{"compound": "ThMnSnN", "space_group": "P2₁/m", "method": "r2SCAN+rVV10", "V/N [Å³/atom]": 21.2}
{"compound": "KBF₂(OH)₂", "space_group": "C2/c", "method": "r2SCAN+rVV10", "net magnetic moment μ [μB per atom]": 0.00}
{"compound": "Cs₂RbI₃", "space_group": "Immm", "method": "HSEsol", "net magnetic moment μ [μB per atom]": 0.00}
{"compound": "BaInSiF", "space_group": "P4/nmm", "method": "HSE", "mass density [g cm⁻³]": 5.19, "energy above the lowest-energy combination of other phases [meV/atom]": 114}
{"compound": "ordered W₀.₂₅Mo₀.₇₅S₁.₅Se₀.₅", "space_group": "Pm", "method": "PBE+D3(BJ)", "harmonic mean of the directional hole effective masses [m_0]": 0.755}
{"compound": "carbon (C)", "space_group": "Fd3̄m", "experiment": "a = 3.567 Å (diamond, 298 K, natural specimen, X-ray diffraction), density 3.515 g/cm³ (diamond, 298 K)", "method": "GGA-PBEsol", "lattice parameter a [angstrom]": 3.557, "mass density [g cm⁻³]": 3.546, "mean NN distance [angstrom]": 1.540, "average distance from C to its 4 nearest neighbors [angstrom]": 1.540}
{"compound": "manganese molybdate (MnMoO₄)", "space_group": "I4₁/a", "experiment": "MnMoO4 (C2/m): volume 14.23 Å³/atom (diffraction)", "method": "r²SCAN", "V/N [Å³/atom]": 11.3}
{"compound": "PbPdSi(P₂O₇)₂", "space_group": "P2₁/m", "method": "HSE", "theoretical minimum direct energy gap [eV]": 4.25}
{"compound": "LiAgIn2Te4", "space_group": "I-4", "method": "vdW-DF-C09", "electron effective mass m* [m_0]": 0.10}
{"compound": "Rh₃SbTe₃", "space_group": "Cm", "method": "r²SCAN", "ΔHf [eV atom⁻¹]": -0.42}
{"compound": "β-cristobalite SiO2", "space_group": "I-42d", "experiment": "SiO2 (amorphous, fused silica): band gap 8.9 eV", "method": "DD-r2SCANH", "theoretical bandgap [eV]": 10.82}
{"compound": "Ni8Rh3Pd2H5", "space_group": "C2/m", "method": "r²SCAN", "ΔHf [eV atom⁻¹]": 0.07}